Simulation summary

Crystal; Space group; System; Theory; Remark; Result
monoclinic Ba(N3)2; P2_1/m; -; HSE06 with spin-orbit coupling; -; calculated band gap 5.10 eV
orthorhombic Sr2MgSb2; Cmc2_1; magnesium-site aluminum (Al_{Mg}), in the growth that favours it most; r2SCAN+rVV10 with HSE06 band edges; -; "formation energy with Fermi level at valence band top (charge +1) -0.43 eV; formation energy with Fermi level at valence band top (charge 0) 0.91 eV; formation energy with Fermi level at valence band top (charge -1) 2.68 eV"
Zn3HgSe4; Fmm2; Aem2 order; hybrid DFT (HSE06); -; calculated band gap 1.61 eV
KScSe2; R3m; -; DFT (r2SCAN); -; volume 26.3 Å³ per atom
tetragonal Ba4Ca5; I4/mmm; -; DFT (r2SCAN); -; "states at the Fermi level per eV per atom of its element (Ba 5d) 1.26; states at the Fermi level per eV per atom of its element (Ca 3d) 0.61"
tetragonal Rb2HgO2(001)/cubic SrZrO3(100); -; -; r2SCAN+rVV10 with HSE06 band edges; -; "valence offset (film less substrate) -1.16 eV; conduction offset (film less substrate) -2.61 eV"
orthorhombic Ba2SnSe3F2; Pnma; -; hybrid DFT (HSE06); -; "electronic permittivity 4.60; refractive index 2.14; birefringence 0.141; reflectance below the gap 0.132; electronic polarisability 26.4 Å³ per formula unit"
tetragonal K2MgHfTe4; I-42m; -; DFT (PBEsol); -; "lowest optical phonon at the zone centre (negative if imaginary) 53.10 cm⁻¹; mean electronic relative permittivity 6.508; long-wavelength refractive index (mean over directions) 2.551"
tetragonal Zr10MnBi5; I422; -; DFT (r2SCAN); -; "electrons per atom (filled shells, Bi 6p) 3.6; band centre from the Fermi level (filled shells, Bi 6p) -3.64 eV"
cubic NbW3; Fm-3m; -; DFT (r2SCAN); -; "plasma frequency 7.03 eV; rms Fermi velocity 8.61 ×10⁵ m/s; resistivity times mean free path 9.33 ×10⁻¹⁶ Ω m²"
orthorhombic Cr2FeAl; Pmmm; +2.4% biaxial strain in the (001) plane; DFT (PBEsol); doubtful; "longest distance from Al to its first shell of neighbours 2.964 Å; strain normal to the (001) plane -1.644 %"
HfTiAsP; P-6m2; -; hybrid DFT (HSE06); -; calculated band gap 0.00 eV
orthorhombic SrLu2O4; Pnma; -; an estimate of Ce³⁺'s light (PBEsol ΔSCF and a learned potential's force constants); -; "estimated Stokes shift of Ce³⁺ 0.25 eV; estimated width of each of Ce³⁺'s two emission bands at 300 K 212 meV"
γ′-Pt3Al; -; -1.6% biaxial strain in the (110) plane; MN12-SX; -; "density of states within about 0.2 eV of the Fermi level 0.467 states/eV per atom; mean Fermi velocity 5.405 10⁵ m/s"
zinc-blende GaAs; F-43m; Er on Ga's site, in the growth that favours it most; r2SCAN with HSE06 band edges; -; formation energy with Fermi level in mid gap 2.25 eV
orthorhombic SrCa2Te3; Immm; -; r2SCAN+rVV10; -; "electron density of states mass 0.93 m_e; effective density of conduction states at 300 K 2.3e+19 per cm³; distance to the next conduction band 0.47 eV; hole mass 0.61 m_e; hole density of states mass 0.98 m_e; effective density of valence states at 300 K 2.4e+19 per cm³"